[PBEsol] monoclinic ZrO2 (P21/c): compression modulus = 183 GPa [measured: bulk modulus 159 GPa (powder, 298 K, synchrotron X-ray diffraction under hydrostatic pressure)]
[PBEsol] Sc3Ga4 (Immm): compression modulus = 85 GPa
[r2SCAN] NbPt (P4/mmm, No. 123): compression modulus = 249 GPa
[PET-OMat-S (machine-learned potential)] Mn2IrNi3Ga2 (P-4m2, No. 115): compression modulus = 162 GPa
[SevenNet-l3i5 (machine-learned potential)] BaPdO3 (P6_322, No. 182): compression modulus = 79 GPa
[LDA] MgSc2SiO6 (R-3): compression modulus = 161 GPa
[r2SCAN+rVV10] Ca2IrGa (R3m, No. 160): compression modulus = 34 GPa
[r2SCAN] MoO3 (Pc): compression modulus = 101 GPa